Calculated properties

Calculations on CaRhAl4Si2 [P4/mmm] with PET-OMat-S (machine-learned potential) (remark: without LO-TO splitting) yield a highest zone-center phonon of 414 cm-1.
With GGA-PBEsol, we obtain for tetragonal CaTa2O6 [No. 123] (remark: without LO-TO splitting) a highest zone-center phonon of 916 cm-1.
Calculations on Sr2BiSbO6 [R-3] (at 2 GPa) with GGA-PBEsol (remark: without LO-TO splitting) yield a highest zone-center phonon of 669 cm-1.
Calculations on tetragonal MgCd4O5 [No. 82] with r²SCAN (remark: without LO-TO splitting) yield a highest zone-center phonon of 517 cm-1.
With GGA-PBEsol, we obtain for rhombohedral YCrF6 [No. 148] (remark: without LO-TO splitting) a highest zone-center phonon of 641 cm-1.
Calculations on orthorhombic Li2SiS2Se [No. 44] with PET-OMAD-S (machine-learned potential) (remark: without LO-TO splitting) yield a highest zone-center phonon of 579 cm-1.
With r2SCAN+rVV10, we obtain for orthorhombic Ba3PtSe2 [No. 71] (remark: without LO-TO splitting) a highest zone-center phonon of 132 cm-1.
With r²SCAN, we obtain for Cu2GaAlSe4 [I-42m] (remark: without LO-TO splitting) a highest zone-center phonon of 365 cm-1.
Calculations on Cu2HgSnTe4 [I-42m] (+2.25% biaxial strain in the (001) plane) with PET-MAD-S 1.6 (machine-learned potential) (remark: without LO-TO splitting) yield a highest zone-center phonon of 178 cm-1.
Calculations on monoclinic K2SiO2(NH2)2 [No. 14] with r²SCAN (remark: without LO-TO splitting) yield a highest zone-center phonon of 3518 cm-1.
Calculations on monoclinic Y2InCu3O6 [No. 12] (under 12 GPa) with r²SCAN (remark: without LO-TO splitting) yield a highest zone-center phonon of 739 cm-1.
Calculations on BiScO3 [Pnma] with r²SCAN (remark: without LO-TO splitting) yield a highest zone-center phonon of 619 cm-1.
Calculations on brannerite-type ThTi2O6 with HSE (remark: without LO-TO splitting) yield a highest zone-center phonon of 777 cm-1. In the lab, it shows a highest zone-centre phonon of 765 cm⁻¹ (brannerite (monoclinic), ceramic, Raman spectroscopy).
With r2SCAN+D3(BJ), we obtain for LuYO3 [P21/m] (on the lattice of LaYO3) (remark: without LO-TO splitting) a highest zone-center phonon of 555 cm-1.
Calculations on monoclinic TiSnS3Se [No. 6] (under 2 GPa) with r2SCAN+D3(BJ) (remark: without LO-TO splitting) yield a highest zone-center phonon of 355 cm-1.
With r²SCAN, we obtain for orthorhombic Al4CO4 [No. 36] (remark: without LO-TO splitting) a highest zone-center phonon of 919 cm-1.